DFT results

Zr2PdGa3 in Cm, no. 8
functional: DFT-r2SCAN
free-carrier plasma energy without interband screening: 3.37 eV
lowest bare plasma energy over all polarisations: 3.05 eV
energy of the lowest-lying plasmon: 14.86 eV
solar absorptance at zero transmittance: 47 %
T_vis of a 10 nm film: 26 %
hyperbolic spectral bandwidth Δ(ħω): 0.00 eV

C15H9BrClF4IO3 in P-1, no. 2
functional: r²SCAN+rVV10
energy above hull (E_hull): 309 meV/atom
atomization energy per atom: 4.90 eV atom⁻¹
ρ: 2.22 g/cm^3
formation enthalpy with spin-orbit coupling: -0.396 eV atom⁻¹

MgSeO4 in Pnma
functional: DFT-r2SCAN
ρ: 3.74 g/cm^3
formation energy with respect to competing phases: -63 meV/atom
atomization energy per atom: 4.15 eV atom⁻¹

AuAsOSe in P21
functional: r²SCAN shifted to the HSE06 gap
calculated absorption onset energy minus bandgap: 0.16 eV
threshold energy for direct absorption of 10 per micrometer: 3.12 eV
direct absorption coefficient at 589 nm: 0.00 per μm
limiting efficiency of a 0.5-micrometre-thick solar cell based on the direct absorption spectrum: 7.5 %

LiV4O5F7 in P1, element: V
functional: r²SCAN+U+V
mean Hubbard parameter U from r2SCAN linear-response calculations: 6.44 eV
r2SCAN linear-response inter-site V averaged over the ligands: 1.46 eV

FeAlCr2O6 in R3
functional: r²SCAN+U
max. atomic moment: 3.91 Bohr magnetons
saturation magnetisation μ_0M_s: 0.00 T
energy gain of the FM state over the most stable alternative spin configuration: -99.9 meV per magnetic atom

chromium tetraphosphide in C2/c, no. 15
functional: DFT-r2SCAN
calculated bandgap: 0.00 eV

MnFe2Ir5 in Pbam, no. 55
functional: DFT-r2SCAN
absolute local spin moment on Mn including SOC: 3.45 Bohr magnetons
absolute local spin moment on Fe including SOC: 3.14 Bohr magnetons

MgRhIn4 in I4/mcm
functional: DFT-r2SCAN
volume per atom: 21.6 Å³/atom

InSbS3 (001)/Ba4Sb2O (001) heterojunction
functional: r²SCAN+rVV10 with HSE06 band edges
valence band step from the substrate to the film: -1.87 eV
conduction band step from the substrate to the film: -0.675 eV

CuAu-type LiBi
functional: DFT-r2SCAN
formation energy from the elements: -0.41 eV atom⁻¹

UO(AsO4) in C2/c, no. 15
functional: r²SCAN+U shifted to the HSE06 gap
threshold energy for direct absorption of 1 per micrometer: 4.96 eV
calculated absorption onset energy minus bandgap: 1.21 eV
threshold energy for direct absorption of 10 per micrometer: 5.31 eV
direct absorption coefficient at 589 nm: 0.00 per μm
limiting efficiency of a 0.5-micrometre-thick solar cell based on the direct absorption spectrum: 0.0 %

Ti4Fe5Al(110) in P4/mmm, no. 123, thickness t = 8.2 Å
functional: DFT-PBEsol
E_surf: 2.82 J/m^2

film of Y2C (10-14) on CuAl (11-2), lattice match 3
functional: r²SCAN+rVV10
separation work: 2.52 J/m^2
shortest distance across the interface: 1.93 Å
contact potential Vc: -1.46 eV

Ba2Ag3In5 in P-4m2
functional: DFT-r2SCAN
free-carrier plasma energy without interband screening: 4.24 eV
lowest bare plasma energy over all polarisations: 2.57 eV
energy of the lowest-lying plasmon: 9.68 eV
LSPR quality factor −ε′/ε″ (λ = 633 nm): 0.31
solar absorptance at zero transmittance: 36 %
T_vis of a 10 nm film: 26 %

brookite titania in Pbca, no. 61, point defect Al_Ti, growth conditions most conducive to defect formation
functional: r²SCAN with HSE06 band edges
E_f(q = -1, EF = E_VBM): 2.44 eV

CeN in Fm-3m, (111) surface, ending in half a plane of Ce over N
functional: DFT-r2SCAN
WF: 2.62 eV

manganese(II) sulfite in R-3, no. 148, 600 K
functional: r²SCAN+U
median phonon mean free path for heat conduction: 9.0 nm
median group velocity of heat-carrying phonons: 3.0 km s⁻¹
thermal-conductivity-weighted median phonon lifetime: 2.7 ps

Ca2YScS4 in P2/m, no. 10
functional: DFT-r2SCAN
ρλ along the worst axis: 24.8 ×10⁻¹⁶ Ω m²

Tl2Pm2US6 in C2/m, no. 12
functional: r²SCAN+rVV10
hole effective mass along the b axis: 14 m₀
hole eff. mass (12° from [101]): 30 m₀
hole eff. mass (6° from [10−1]): 41 m₀

CsGaTe2 in C2/c, no. 15
functional: r²SCAN+rVV10
elastic tensor component C11: 31.3 GPa
elastic tensor component C12: 17.8 GPa
elastic tensor component C13: 14.2 GPa
elastic tensor component C22: 31.2 GPa
elastic tensor component C23: 14.1 GPa
elastic tensor component C33: 36.5 GPa

MgZrAg, (110) film, about 12 Å thick (on the ordered crystal's own axes)
functional: DFT-r2SCAN
WF: 3.98 eV

film of TiAl3 (001) on NbGa3 (001), lattice match 2
functional: r²SCAN+rVV10
separation work: 4.19 J/m^2
shortest distance across the interface: 2.82 Å
contact potential Vc: -0.292 eV

manganese(II) selenide in P4/nmm, no. 129
functional: r²SCAN+rVV10
hole effective mass mh* in the (001) plane: 1.1 m₀
hole effective mass along [001]: 0.67 m₀

NaLiSn2Te3 in P6_3mc, no. 186
functional: r²SCANh
calculated smallest direct band-gap energy Eg,dir: 1.53 eV
ρ: 5.13 g/cm^3

PdCuZnAl(110) in F-43m, no. 216, thickness t = 8.4 Å
functional: DFT-HSE06
remark: doubtful: the k-mesh, or the interpolation on it, may be too coarse
WF: 4.70 eV

ZrSnS2Se2 in Cm, no. 8, biaxially strained by +1.5% in the (010) plane
functional: PET-MAD-S 1.6 (machine-learned potential)
strain energy: 2.914 meV/atom
average in-plane stress (tensile positive): 1.204 GPa

cesium trifluoride in R-3m, no. 166
functional: r²SCAN with spin–orbit coupling
valence-band spin-splitting energy: 0.00 meV
valence-band spin-splitting coefficient α: 0.00 eV Å
CB spin splitting: 0.00 meV
linear spin-splitting coefficient of the conduction band: 0.00 eV Å

MnWO4 in P2/c
functional: r²SCAN+U
pressure coefficient dω/dp of the highest optical phonon: 2.2 cm-1/GPa
γi of the highest-frequency mode: 0.34
min. Grüneisen γ (modes ≥ 50 cm-1): -0.22
B: 138 GPa
experimental value: bulk modulus 131 GPa (single crystal, high-pressure single-crystal diffraction of Macavei and Schulz)

hafnium dichloride in P6_3/mmc, no. 194
functional: r²SCAN+rVV10
bulk elastic modulus: 43 GPa

SrLa2Au6 in P6/mmm, no. 191
functional: DFT-r2SCAN
free-carrier plasma energy without interband screening: 4.47 eV
lowest bare plasma energy over all polarisations: 3.56 eV
energy of the lowest-lying plasmon: 11.38 eV
LSPR quality factor −ε′/ε″ (λ = 633 nm): 0.60
solar absorptance at zero transmittance: 41 %
T_vis of a 10 nm film: 44 %

Nb2Co2GaSb in I-42d
functional: DFT-r2SCAN
bulk elastic modulus: 177 GPa